First-principles data

[the Wannier-Mott model (on r2SCAN's masses and permittivity)] cubic perovskite rubidium calcium hydride: exciton binding energy E_b (Wannier–Mott model) = 0.584 eV, Wannier-Mott exciton radius = 4.1 Å
[r2SCAN+rVV10] monoclinic lanthanum vanadate (LaVO₄) in P2₁/c, monoclinic: average volume per atom = 14 A^3/atom [experiment: volume = 13.90 Å³/atom (293 K, diffraction)]
[DFT-r2SCAN] orthorhombic Ba₂In in Pnma, orthorhombic: average volume per atom = 45 A^3/atom
[DFT-r2SCAN] tetragonal HfCuGeP in P4/nmm, tetragonal: formation energy = -0.7 eV per atom
[r2SCAN+U] Ni2V2O7 in C2/m: density ρ = 4.24 g cm⁻³, decomposition energy (negative if stable) = 51 meV atom⁻¹
[PET-OMat-S (machine-learned potential)] CrCo₃S₄Br₄, nanosheet: formation energy = -0.5 eV per atom
[DFT-r2SCAN] rhombohedral Cs₂Bi₂ZrO₆ in R3̄m, rhombohedral: net magnetic moment μ = 0.0 μB/atom
[PBE+D3(BJ)] monoclinic ordered Nb₀.₅Ta₀.₅O₂ in Cm, monoclinic, nanosheet, thickness of 2 layers: cleavage energy E_cl = 0.5 J m-2
[r2SCAN+rVV10] trigonal NaLaMgH₆ in P3, trigonal: density ρ = 3.26 g cm⁻³, decomposition energy (negative if stable) = 25 meV atom⁻¹
[r2SCAN+rVV10] orthorhombic AuPo₂Cl in Cmcm, orthorhombic: net magnetic moment μ = 0.0 μB/atom
[DFT-r2SCAN] tetragonal SrNiN (101) surface in P4₂/mmc, tetragonal, spin-restricted: surface formation energy = 1.2 J m-2
[an optimally tuned hybrid (PBE-based, with a spin-orbit correction)] Cd(SeCN)2 in P21/c: excess of the minimum direct energy gap over E_g as predicted by the optimally tuned hybrid = 0.03 eV